Compound, Space group, Case, experiment, Method, Volume [Å³/atom]
Zr3TaC4, Pm-3m, -, -, PET-MAD-S 1.6 (machine-learned potential), 12.5
IrGaAl2, Cmcm, -, -, r2SCAN, 16.1
Sc3AsSe2, C2/m, -, -, HSE03, 20.3
Ag2ZnSiTe4, I-4, -, -, r2SCAN+rVV10, 29.3
TiNbRu2, C2/m, -, -, HSE06, 14.9
Sc2O, P63mc, -, -, r2SCAN, 15.6
TiTe3, P21/m, -, -, LDA, 26.0
Fr2WOCl5, I4mm, -, -, r2SCAN+SOC, 31.4
TiTaSn4, I4/mcm, -, -, r2SCAN, 22.5
ordered AlAs0.5Sb0.5, R-3m, -, -, PBEsol, 20.5
Hg2Zn3S2Te3, R3m, biaxially strained by -1% in the (10-10) plane, -, r2SCAN+rVV10, 26.7
Ag2HgSnS4, Pmn21, -, -, r2SCAN+rVV10, 24.3
Y2InTe4, P3m1, -, -, vdW-DF-cx, 32.9
Ga2TaSbO8, Cmmm, at 6 GPa, -, mBEEF, 10.6
VAu5, P2/m, -, -, HSE06, 17.4
Ruddlesden-Popper Ba2ZrO4, I4/mmm, at 12 GPa, Ba2ZrO4 (I4/mmm) at ambient pressure: volume = 17.16 Å³/atom (diffraction), r2SCAN, 15.6
ZnNiSiO4, Cmcm, -, -, r2SCAN+U, 10.2
Hf2VIn, P4/mmm, -, -, revTPSS, 19.2
Cs2KSrPb2Po(CO3)2F3, P3m1, -, -, r2SCAN, 21.0
lanthanum orthoferrite (LaFeO3), -, -, "volume = 12.10 Å³/atom (50 K, diffraction)", PBE+D3, 12.2
Y2RuAuGa4, Amm2, -, -, r2SCAN, 18.7
La2AuAl2, C2/m, -, -, r2SCAN, 25.7
RbAuC2, P4/mmm, -1.5% uniaxial deformation along [001], -, vdW-DF-cx, 25.3